IrCuAl4 (#166)
functional: PBEsol
C33: 195.5 GPa
C44: 47.25 GPa
Drude ħω_p (rms average over x, y and z): 6.351 eV
in-plane Drude plasma frequency: 6.704 eV
c-axis Drude plasma frequency: 5.580 eV
⟨ρλ⟩ (orientational average): 11.20 10⁻¹⁶ Ω m²

fcc lead
functional: revPBE
C33: 43.9 GPa
C44: 15.7 GPa
C66: 15.7 GPa
measured: C44 = 14.4 GPa (fcc, single crystal, 298 K)

ZrSn2S6 (#164), using the ZrSn2Se6 cell parameters
functional: r²SCAN+D3(BJ)
C33: 3.99 GPa
C44: 5.57 GPa
VRH Poisson's ratio: 0.126

Cs2Sr2PAs (P4mm)
functional: r2SCAN
C33: 33.80 GPa
C44: 4.21 GPa
VRH Poisson's ratio: 0.309
longitudinal sound velocity vl (polycrystalline): 2.896 km s⁻¹
speed of sound (shear waves, polycrystal): 1.523 km s⁻¹
θD from elastic constants: 147.8 K

Sn4S3SeTe4 (P3m1)
functional: rVV10
C33: 35.18 GPa
C44: 7.43 GPa
VRH Poisson's ratio: 0.370

Y3RhAl3Ge2 (#189)
functional: PBEsol
C33: 195.1 GPa
C44: 99.43 GPa
VRH Poisson's ratio: 0.207
longitudinal sound velocity vl (polycrystalline): 5.914 km s⁻¹
speed of sound (shear waves, polycrystal): 3.593 km s⁻¹
θD from elastic constants: 441.4 K

cubic BAs (F-43m)
functional: revTPSS
C33: 278 GPa
C44: 149 GPa
C66: 149 GPa
measured: C44 = 149 GPa (cubic, single crystal, 298 K)

B2 TmZn
functional: BLYP
C33: 86.0 GPa
C44: 36.6 GPa
C66: 36.6 GPa
measured: C44 = 52.2 GPa (300 K)

CsPbBiI6 (#149)
functional: LDA
remark: doubtful: it relaxed to a cell whose proportions differ from the given one's by over 8%
C33: 16.12 GPa
C44: 3.66 GPa
VRH Poisson's ratio: 0.410
longitudinal sound velocity vl (polycrystalline): 1.851 km s⁻¹
speed of sound (shear waves, polycrystal): 0.723 km s⁻¹
θD from elastic constants: 67.50 K

ErPdSb (F-43m)
functional: r²SCAN+rVV10
C33: 166 GPa
C44: 55.6 GPa
C66: 55.6 GPa

CaCu5-type lanthanum pentanickel (#191)
functional: RPBE
C33: 238 GPa
C44: 57.9 GPa
C66: 44.4 GPa
measured: C33 = 230 GPa (hexagonal), C44 = 59.9 GPa (hexagonal)

Zr2Zn2GaSn (#187)
functional: PBEsol
C33: 152.8 GPa
C44: 84.81 GPa
Drude ħω_p (rms average over x, y and z): 3.847 eV
in-plane Drude plasma frequency: 2.212 eV
c-axis Drude plasma frequency: 5.883 eV
⟨ρλ⟩ (orientational average): 19.99 10⁻¹⁶ Ω m²

skutterudite CeFe4P12
functional: LDA
C33: 402 GPa
C44: 140 GPa
C66: 140 GPa

Ag2AlGaO4 (#166)
functional: GAM
C33: 357.7 GPa
C44: 16.76 GPa
VRH Poisson's ratio: 0.332

1T-hafnium diselenide
functional: rev-vdW-DF2
C33: 40.21 GPa
C44: 12.49 GPa
VRH Poisson's ratio: 0.208

In2AlNAs2 (#156)
functional: PBEsol
C33: 145.0 GPa
C44: 26.96 GPa
VRH Poisson's ratio: 0.323
Vickers hardness (empirical model): 4.506 GPa
longitudinal sound velocity vl (polycrystalline): 4.628 km s⁻¹
speed of sound (shear waves, polycrystal): 2.366 km s⁻¹

V3NbMn2 (#123)
functional: PBEsol
C33: 257.8 GPa
C44: 69.34 GPa
VRH Poisson's ratio: 0.365
longitudinal sound velocity vl (polycrystalline): 6.394 km s⁻¹
speed of sound (shear waves, polycrystal): 2.950 km s⁻¹
θD from elastic constants: 423.4 K

Ag2Cu7 (P-31m), on the lattice of Ni2Cu7
functional: PBEsol
C33: 458.2 GPa
C44: 71.43 GPa
VRH Poisson's ratio: 0.363
longitudinal sound velocity vl (polycrystalline): 6.058 km s⁻¹
speed of sound (shear waves, polycrystal): 2.807 km s⁻¹
θD from elastic constants: 422.6 K

AlB2-type chromium diboride
functional: r²SCAN+D3
C33: 416 GPa
C44: 157 GPa
C66: 271 GPa
measured: C33 = 343.3 GPa (single crystal, 300 K, rectangular parallelepiped resonance), C44 = 143.1 GPa (single crystal, 300 K, rectangular parallelepiped resonance), C66 = 233.2 GPa (single crystal, 300 K, rectangular parallelepiped resonance)

SrMo2Si2C (#123)
functional: SOGGA11
C33: 178.1 GPa
C44: 82.37 GPa
VRH Poisson's ratio: 0.208
longitudinal sound velocity vl (polycrystalline): 6.615 km s⁻¹
speed of sound (shear waves, polycrystal): 4.016 km s⁻¹
θD from elastic constants: 514.7 K

A15 trimolybdenum silicide
functional: RPBE
C33: 450 GPa
C44: 108 GPa
C66: 108 GPa
measured: C44 = 130 GPa (single crystal, nanoindentation)

CdZn3O4 (#115)
functional: PBEsol
C33: 161.1 GPa
C44: 43.62 GPa
VRH Poisson's ratio: 0.394
longitudinal sound velocity vl (polycrystalline): 5.372 km s⁻¹
speed of sound (shear waves, polycrystal): 2.244 km s⁻¹
θD from elastic constants: 323.6 K

orthorhombic aluminum tungstate
functional: PBEsol
C33: 129 GPa
C44: 50.4 GPa
C66: 32.1 GPa

Ca5Pt2Sn (I4/mcm)
functional: r2SCAN
C33: 56.15 GPa
C44: 24.28 GPa
VRH Poisson's ratio: 0.293
longitudinal sound velocity vl (polycrystalline): 3.646 km s⁻¹
speed of sound (shear waves, polycrystal): 1.974 km s⁻¹
θD from elastic constants: 217.0 K

melilite-type dicalcium magnesium disilicate
functional: rVV10
C33: 158 GPa
C44: 26.9 GPa
C66: 59.3 GPa
measured: C33 = 151 GPa (295 K, piezoelectric resonance), C44 = 30 GPa (295 K, piezoelectric resonance), C66 = 54 GPa (295 K, piezoelectric resonance)

CsMgZnBO3Br2 (R3)
functional: PBEsol
C33: 33.42 GPa
C44: 5.90 GPa
VRH Poisson's ratio: 0.342
longitudinal sound velocity vl (polycrystalline): 3.902 km s⁻¹
speed of sound (shear waves, polycrystal): 1.911 km s⁻¹
θD from elastic constants: 219.1 K

CaAl2SnO6 (#146)
functional: r2SCAN
C33: 271.6 GPa
C44: 89.70 GPa
VRH Poisson's ratio: 0.259
longitudinal sound velocity vl (polycrystalline): 7.910 km s⁻¹
speed of sound (shear waves, polycrystal): 4.514 km s⁻¹
θD from elastic constants: 686.8 K

Li2Ta2SeTe3 (#156), under 4 GPa pressure
functional: r2SCAN
C33: 114.0 GPa
C44: 48.26 GPa
VRH Poisson's ratio: 0.241
longitudinal sound velocity vl (polycrystalline): 4.086 km s⁻¹
speed of sound (shear waves, polycrystal): 2.386 km s⁻¹
θD from elastic constants: 288.6 K

α-Al2O3 (R-3c)
functional: HSEsol
C33: 513 GPa
C44: 157 GPa
C66: 171 GPa
measured: C33 = 497 GPa (sapphire, 293 K), C44 = 147.39 GPa (trigonal, single crystal, 300 K), C66 = 168 GPa (corundum, single crystal, adiabatic)

Ru5Pt (P-62m)
functional: PBEsol
C33: 682.1 GPa
C44: 147.2 GPa
Drude ħω_p (rms average over x, y and z): 5.085 eV
in-plane Drude plasma frequency: 4.113 eV
c-axis Drude plasma frequency: 6.614 eV
⟨ρλ⟩ (orientational average): 9.104 10⁻¹⁶ Ω m²

HfZr4WN6 (#156)
functional: PBEsol
C33: 517.4 GPa
C44: 127.9 GPa
VRH Poisson's ratio: 0.270
longitudinal sound velocity vl (polycrystalline): 7.001 km s⁻¹
speed of sound (shear waves, polycrystal): 3.929 km s⁻¹
θD from elastic constants: 579.0 K

δ′-LiAl3
functional: vdW-DF-cx
C33: 134 GPa
C44: 40.1 GPa
C66: 40.1 GPa